Hg2CdZnS4 in I-42m; HSE06; high-frequency dielectric constant ε∞ 6.36; refractive index (RI) 2.52; double refraction 0.018; reflectance R (hν < Eg) 0.187; clamped-ion polarisability 29.5 Å³ per formula unit
HfTa6Nb2 in P-3m1; r2SCAN; density of electronic states g(E) within roughly 0.2 eV on either side of the Fermi level 1.288 states/eV per atom
Cs3KTh2Te6 in C2/m; r²SCAN+rVV10; average atomic basin volume of cesium from Bader analysis 41.6 Å^3; average atomic basin volume of potassium from Bader analysis 22.4 Å^3; average atomic basin volume of thorium from Bader analysis 24.8 Å^3; average atomic basin volume of tellurium from Bader analysis 53.6 Å^3
Y4Ta2Ga3C3 in C2/c; r2SCAN; Y-4d N(EF) per eV per Y atom 0.35; Ta-5d N(EF) per eV per Ta atom 0.41; Ga-4s N(EF) per eV per Ga atom 0.024; Ga-4p N(EF) per eV per Ga atom 0.22; C-2p N(EF) per eV per C atom 0.083
C18H8N4O2 in C2/m, #12, under 6 GPa; HSE06+D3; average volume per atom 8 A^3/atom [measured: C18H8N4O2 (C2/m) at ambient pressure: volume = 10.04 Å³/atom (296 K, diffraction)]
CrNi in P4/mmm; r2SCAN; formation energy per atom 0.0 eV atom⁻¹
Fm-3m Cu(110) on F-43m LiAlGe(110); r²SCAN+rVV10 with HSE06 band edges (remark: this method failed a lab check: a barrier's change between two metals on one substrate); Ec − EF at the interface 0.16 eV; EF − Ev at the interface 0.17 eV
β-tin elemental silicon; r2SCAN (remark: doubtful: it includes the strain energy of another functional's geometry); energy difference ΔE with respect to the Pm-3m phase -38.32 meV per atom
15R-zinc monosulfide, hydrogen interstitial, growth conditions giving the lowest defect formation energy; r²SCAN with HSE06 band edges; formation energy (charge +1, Fermi level at VBM) 0.45 eV; formation energy (charge 0, Fermi level at VBM) 3.00 eV; formation energy (charge -1, Fermi level at VBM) 4.71 eV
antifluorite Mg2Ge in Fm-3m, Rh substituting for Mg, 6.25% Rh; HSE06 (remark: doubtful); net magnetic moment of the simulation cell (spin only) 0.250 μB; largest local spin magnetic moment μ_spin 0.148 μB
YBr2F in Immm, #71; r²SCAN+rVV10; formation energy per atom -2.9 eV atom⁻¹
SrAuO2 in Pmma, #51; r2SCAN (remark: has imaginary modes; without LO-TO splitting); ω_max(Γ) 571 cm^-1
IrAsTe in P213, #198; r²SCAN + SOC; spin-orbit-induced spin splitting in the valence band 80 meV; conduction-band spin splitting 0.00 meV; conduction band spin splitting parameter αc 0.05 eV Å
Cs2LaU3O12 in R-3m, #166; r2SCAN; La-5d N(EF) per eV per La atom 0.089; La-4f N(EF) per eV per La atom 0.055; U-6d N(EF) per eV per U atom 0.010; U-5f N(EF) per eV per U atom 0.27; O-2p N(EF) per eV per O atom 0.52
Cs2GaCl5 in I4mm, #107, lattice fixed to that of Cs2InCl5; PBEsol; minimum optical phonon frequency ω_min at the Γ point (imaginary modes negative) 23.90 cm^-1; ⟨ε∞⟩ 2.584; polarization-averaged long-wavelength refractive index 1.607; extraordinary minus ordinary refractive index -0.041
RbMnPuO6 in P312, #149; r²SCAN shifted to the HSE06 gap; calculated offset of the absorption onset above the band gap 0.04 eV; direct absorption onset at α = 10 μm⁻¹ 3.14 eV; absorption coefficient at 589 nm from direct transitions 0.00 per μm; photovoltaic efficiency limit of a 0.5 μm film from direct optical transitions 8.6 %